We ran r2SCAN on Ca6NiCd2 (Immm, #71) and found that its volumetric mass density is 3.09 g/cm3, its energy relative to competing phases is 37 meV atom⁻¹, its E_coh is 2.30 eV per atom and its N(E_F) is 0.85 per eV per atom.
When Lu2B (P-3m1, #164) is calculated with r2SCAN, the net magnetization is 0.00 μ_B/atom.
When rutile tin dioxide (P42/mnm, #136) (ε_biax = -2% in the (001) plane) is calculated with PBE, the theoretical energy gap is 1.17 eV. As measured, unstrained SnO2 (rutile, P42/mnm) has a band gap of 3.7 eV (0 K).
We ran PBEsol on Ni3Si (Pm-3m) (-0.8% uniaxial strain along [110]) (remark: doubtful) and found that its density of states N(E) averaged over approximately E_F ± 0.2 eV is 0.451 states/eV per atom.
We ran PBEsol on LaOCl (P4/nmm) (at 3 GPa) and found that its lowest optical-branch frequency at the BZ center (negative for an imaginary mode) is 124.0 cm⁻¹, its lattice thermal conductivity at 300 K, averaged over x, y and z is 7.440 W/m·K, its lattice thermal conductivity κ_⊥ (normal to c) at 300 K is 9.393 W/m·K, its κ_L,c(300 K) is 3.536 W/m·K and its isotopically pure lattice thermal conductivity κ_pure at 300 K, averaged over x, y and z is 7.539 W/m·K.
We ran r2SCAN on zinc blende palladium hydride and found that its volumetric mass density is 9.59 g/cm3, its energy relative to competing phases is -39 meV atom⁻¹, its E_coh is 3.33 eV per atom and its N(E_F) is 0.22 per eV per atom. As measured, PdH (Fm-3m) has a cohesive energy of 3.29 eV per atom.
We ran r2SCAN on Li2ReRu2Ir3 (P-6m2, #187) and found that its intrinsic resistivity at 300 K is 16.9 μΩ-cm.
When BiPtTe (P3m1, #156) is calculated with r2SCAN+rVV10, the net magnetization is 0.00 μ_B/atom.
We ran r2SCAN on La2NBr3 (Ibam, #72) and found that its V/N is 27.7 A^3/atom.
When CuAl2-type Ta2Ni is calculated with r2SCAN, the bulk modulus B is 231 GPa.
We ran SevenNet-l3i5 (machine-learned potential) on B2 ruthenium aluminide (uniaxial strain ∥ [110]: +1.6%) and found that its V/N is 13.6 A^3/atom. When unstrained RuAl (Pm-3m) is measured, the volume is 13.39 Å³/atom (diffraction).
We ran HSE06 on Ca2ZnN2 (I4/mmm, #139) and found that its theoretical energy gap is 1.62 eV. Measurements on Ca2ZnN2 (I4/mmm) find a band gap of 1.6 eV (crystalline Ca2ZnN2, powder).
We ran r2SCAN on CaMnPH (P4/nmm) and found that its volumetric mass density is 3.34 g/cm3, its energy relative to competing phases is -85 meV atom⁻¹ and its E_coh is 3.67 eV per atom.
When L21 NbRu2Al (at 6 gigapascals) is calculated with PBEsol (remark: without LO-TO splitting), the highest optical phonon frequency at Γ is 322 cm⁻¹.
We ran HSE06 on B3P (R-3m) and found that its theoretical energy gap is 4.24 eV.
We ran r2SCAN+rVV10 on Tl2Cu3Pd2PtO8 (C2/c, #15) and found that its largest altermagnetic band splitting is 0.33 eV, its mean altermagnetic spin-splitting energy ⟨ΔE⟩ is 0.079 eV and its altermagnetic (AM) stabilisation energy ΔE = min(E_non-AM) − min(E_AM) is 2.7 meV per magnetic atom.
We ran PBEsol on a two-dimensional crystal of MnNiCl4 (with the lattice vectors of CdNiCl4) and found that its maximum site-projected spin moment is 4.428 Bohr magnetons.
When CaSb2S4 (R-3m, #166) is calculated with r2SCAN+rVV10, the vertical energy spacing from the valence band edge to the next band below is 1.46 eV, the smallest vertical gap to the next band up among states near the conduction band edge is 0.26 eV, the minimum VB1–VB2 splitting over states near the VBM is 0.40 eV and the larger of the average electron and hole effective masses is 1.28 m0.
When CuInSe2 grown at 600 °C (anion share 1, Cu share 0.8) with Mg at a doping level of 10^18 cm⁻³ is calculated with VASP (PBEsol with hybrid band edges), the common logarithm of the number of holes per cubic centimeter is 17.07 and the log10 of the compensating charge density in e/cm³ is 20.41.
We ran r2SCAN on TiAlN2 (P4/nmm, #129) and found that its V/N is 8.9 A^3/atom.
When hcp lanthanum (P63/mmc, #194) is calculated with PET-OMat-S (machine-learned potential), the V/N is 37.6 A^3/atom. Experimentally, La (Fm-3m) has a volume of 37.03 Å³/atom (diffraction).
When LiRuN (P63mc) (+1.6% biaxial strain in the (0001) plane) is calculated with PBEsol (remark: without LO-TO splitting), the highest optical phonon frequency at Γ is 625 cm⁻¹.
When Al3P2Sb (I-4m2) (+1.6% biaxial strain in the (001) plane) is calculated with PET-OMat-S+D3(BJ) (machine-learned potential), the lattice thermal conductivity at 300 K, averaged over x, y and z is 25.23 W/m·K, the lattice thermal conductivity κ_⊥ (normal to c) at 300 K is 30.54 W/m·K, the κ_L,c(300 K) is 14.63 W/m·K and the isotopically pure lattice thermal conductivity κ_pure at 300 K, averaged over x, y and z is 25.52 W/m·K.
We ran PBEsol on Sr2SiP4 (I-42d, #122) and found that its net magnetization is 0.00 μ_B/atom.
When CsTi2Bi2H (P4/mmm) is calculated with r2SCAN+rVV10, the ΔH_f is -0.44 eV per atom.
When BaCdSbP (I4/mmm, #139) is calculated with r2SCAN+rVV10, the theoretical energy gap is 0.00 eV.
We ran PBEsol on B3N2P (I-4m2) (+2% biaxial strain in the (100) plane, other dimensions held) and found that its strain energy is 13.21 meV atom⁻¹ and its direction-averaged in-plane stress σ_ip (positive for tension) is 13.43 GPa.
We ran r2SCAN on Li2YIO6 (R-3) and found that its V/N is 11.6 A^3/atom.
When MnFe2Sn2O7(OH)3 (Pmn21) is calculated with r2SCAN, the maximum on-site magnetic moment is 3.78 Bohr magnetons, the magnetisation μ_0M is 0.00 T and the energy gain of the FM state over the most stable alternative spin configuration is -126 meV per magnetic atom.
We ran PBEsol on Cs2(BF4)Cl (I4/mcm, #140) and found that its net magnetization is 0.00 μ_B/atom.
When AlSiSbTe (P3m1, #156) is calculated with r2SCAN, the V/N is 31.4 A^3/atom.
When GdIr4B (Cmmm) is calculated with r2SCAN, the ΔH_f is -0.58 eV per atom.